Calculated properties

| formula | symmetry | system | lab value | theory | result |
|---|---|---|---|---|---|
| hexagonal B1 Co4 U1(0001) slab | P6/mmm, no. 191 | outermost layer UCo2, subsurface 3 Co and, on the other side, outermost layer 3 Co, subsurface UB2 | - | r2SCAN meta-GGA | mean E_surf 2.29 J m-2; mean tensile surface stress τ (in-plane average) 0.3 N/m |
| orthorhombic Al6 Ir5 Rh1 | Cmmm, no. 65 | - | - | r2SCAN meta-GGA | density of states at the Fermi energy 0.23 per eV per atom |
| trigonal ordered GeS0.5Se0.5 | P3m1, no. 156 | neutral antisite sulfur on the selenium sublattice (S_Se) (site 1 of 3), supercell of 48 atoms | - | GGA-PBEsol | average outward displacement of the defect's nearest neighbors -0.048 Å; maximum host-atom displacement Δr_max 0.075 Å |
| CsRbOsO2F4 | Cm | +1.5% biaxial strain in the (001) plane | - | GGA-PBEsol | lowest optical phonon frequency at Γ (imaginary shown as negative) 45.18 1/cm |
| orthorhombic Ba1 O3 Zr1 | C222_1, no. 20 | same cell size and shape as BaTiO3 | unstrained Ba1 O3 Zr1 (cubic perovskite, Pm-3m): smallest direct gap 4.89 eV (UV-visible transmittance) | r2SCAN meta-GGA | computed minimum direct energy gap 3.596 eV |
| trigonal Al2 Ge2 Yb1(10-10) slab | P-3m1, no. 164 | outermost layer AlGe, subsurface AlGe | - | r2SCAN meta-GGA | vacuum work function 5.00 eV |
| tetragonal Cr1 Cu1 V2 | P4/mmm, no. 123 | - | - | PET-OMat-S (machine-learned potential) | heat of formation 0.11 eV atom⁻¹ |
| tetragonal Al1 Au2 In1 Sr1 | I-4m2, no. 119 | - | - | r2SCAN meta-GGA | (ρλ)_max (worst transport axis) 17.3 ×10⁻¹⁶ Ω m² |
| tetragonal O4 Pu1 Rb2 | I4/mmm, no. 139 | - | - | r2SCAN meta-GGA | hull distance 0.0 meV atom⁻¹; cohesive energy of the solid 4.76 eV atom⁻¹; mass per unit volume 6.13 g/cc; DFT+SOC formation energy -2.517 eV atom⁻¹ |
| tetragonal Ca1 La1 Ru2 Si2 | P4mm, no. 99 | - | - | r2SCAN meta-GGA | Re(ε) at 633 nm 7.8; imaginary part of the dielectric function at 633 nm 22 |
| cubic P6 Rh7 Sr4 | Im-3m, no. 229 | - | - | r2SCAN meta-GGA | logarithmic derivative of the magnetic moment with respect to volume 1.48; hydrostatic bulk modulus 95.1 GPa |
| trigonal H6 Mg1 Sr2 | P-3m1, no. 164 | - | - | r2SCAN meta-GGA | absolute value of the nuclear quadrupole coupling constant of magnesium 4.31 MHz; highest nuclear quadrupole resonance frequency of magnesium 1.29 MHz; Vzz at the H nucleus 0.31 ×10²¹ V/m²; quadrupole asymmetry parameter for hydrogen 0.07; absolute value of the nuclear quadrupole coupling constant of hydrogen 0.021 MHz; highest nuclear quadrupole resonance frequency of hydrogen 0.016 MHz |